## GaH2P3O10·2H2O (space group P2/c)
r²SCAN+rVV10 results
mean atomic volume: 10 Å³/atom

## VCdI4 (space group C2/m)
vdW-DF-C09 results
mean atomic volume: 33 Å³/atom

## ordered Rb$_{0.2}$K$_{0.8}$Br (space group Immm)
r²SCAN+rVV10 results
mean atomic volume: 36 Å³/atom

## perovskite GdGaO$_{3}$
r²SCAN results
mean atomic volume: 11 Å³/atom

## NiGa3 (space group Cmcm)
r²SCAN results
mean atomic volume: 15 Å³/atom

## Ag2Sb2MnSe6 (space group C2), C2 order with 44% unlike pairs
MACE-MPA-0 (machine-learned potential) results
mean atomic volume: 25 Å³/atom

## HfTiSe4 (space group C2)
rVV10 results
mean atomic volume: 24 Å³/atom

## C$_{10}$H$_{10}$F$_{6}$O (space group P-1)
r²SCAN+rVV10 results
mean atomic volume: 9 Å³/atom

## ZrFeRhTl (space group F-43m)
MACE-MPA-0 (machine-learned potential) results
mean atomic volume: 17 Å³/atom

## NiIr2Ga3 (space group P-3m1)
r²SCAN results
mean atomic volume: 13 Å³/atom

## α-BeCl$_{2}$ (space group Ibam)
optB86b-vdW results
mean atomic volume: 22 Å³/atom
lab value: volume = 22.58 Å³/atom (diffraction)

## AgC$_{3}$O$_{5}$N$_{5}$ (space group P2$_{1}$/c)
r²SCAN results
mean atomic volume: 13 Å³/atom

## BaAgCuAs$_{2}$ (space group P4/nmm)
PBEsol results
mean atomic volume: 21 Å³/atom

## RhPd$_{4}$Ni$_{4}$ (space group I4/mmm)
r²SCAN+rVV10 results
mean atomic volume: 13 Å³/atom

## CoAl$_{2}$Si$_{2}$ (space group C2/m)
PET-OMat-S (machine-learned potential) results
mean atomic volume: 14 Å³/atom

## Bi2ZnFeO6 (space group R3)
r²SCAN+U results
mean atomic volume: 13 Å³/atom

## γ-MgH$_{2}$ (space group Pbcn), +1.6% [010] uniaxial strain
r²SCAN results
mean atomic volume: 10 Å³/atom
lab value: unstrained MgH2 (P42/mnm): volume = 10.27 Å³/atom (diffraction)

## La3BiO (space group Pm-3m)
r²SCAN+rVV10 results
mean atomic volume: 26 Å³/atom

## 1T-TaTe2 (space group P-3m1)
r²SCAN+D4 results
mean atomic volume: 28 Å³/atom
lab value: TaTe2 (C2/m): volume = 26.32 Å³/atom (diffraction)

## SrPd$_{4}$Sn$_{2}$ (space group I4/mcm)
r²SCAN results
mean atomic volume: 20 Å³/atom

## A15 Nb3Al (space group Pm-3n), at 4.5 GPa
r²SCAN+SOC results
mean atomic volume: 17 Å³/atom

## YNpAs$_{2}$ (space group P4/mmm)
r²SCAN results
mean atomic volume: 26 Å³/atom

## Ba2TiGe2O8 (space group P4bm)
r²SCAN results
mean atomic volume: 16 Å³/atom
lab value: Ba2TiGe2O8 (Cmm2): volume = 15.61 Å³/atom (diffraction)

## Sc$_{3}$Hf$_{4}$Zr$_{2}$ (space group P-1)
r²SCAN results
mean atomic volume: 23 Å³/atom